First-principles data

Li2PtH2 (I4/mmm, tetragonal) was studied in r²SCAN, where its phonon-limited resistivity at 300 K along the most conductive direction (r2SCAN) equals 6.18 μΩ-cm, its r2SCAN electrical resistivity anisotropy ratio (max/min) equals 27.39, its phonon-limited resistivity at 77 K from the Ziman formula (r2SCAN) equals 1.78 μΩ-cm, its temperature coefficient of resistivity (TCR) due to electron-phonon scattering at 300 K, calculated with r2SCAN equals 0.402 % per K, its Drude transport lifetime τ_tr at T = 300 K equals 28.8 fs and its unscreened plasma frequency ω_p from the r²SCAN functional equals 4.32 eV.
NbRu (P-6m2, hexagonal) was studied in PBEsol, where its average volume per atom equals 15.3 Å^3/atom. Measurements on NbRu (P4/mmm) find a volume of 15.21 Å³/atom (diffraction).